Calculated properties

LaPtIn (P-62m) / r²SCAN with the coupling to phonons / electronic heat capacity coefficient γ<sub>el</sub> (r2SCAN functional): 8.89 mJ/(mol K²); vs experiment: Sommerfeld coefficient 7.35 mJ/(mol K²) (at a low temperature, from the heat capacity, on a polycrystal)
B2 ruthenium monoaluminide (RuAl), element: Ru / PBEsol, harmonic, at constant volume / harmonic C<sub>v</sub>(298 K) from PBEsol: 44.2 J/(mol K)
aluminum orthotantalate (AlTaO<sub>4</sub>) (C2/m) / PET-OMAD, quasi-harmonic to first order, at constant pressure (on a structure that the potential relaxed and DFT didn't) / molar heat capacity C<sub>p</sub> at 300 K using a machine-learning force field: 107.4 J/(mol K); vs experiment: heat capacity 97.08 J/(mol K) (polycrystal, 273 K, DSC)
Fe<sub>7</sub>O<sub>10</sub> (P-1) / PET-OMat, harmonic, on a structure that the potential relaxed and DFT didn't / MLIP ratio of the top to the bottom of the first phonon gap (1 if gapless): 1 / zero-point energy from a machine-learned potential: 62.8 meV/atom / S<sub>vib</sub> (298 K, MLIP): 314 J/(mol K)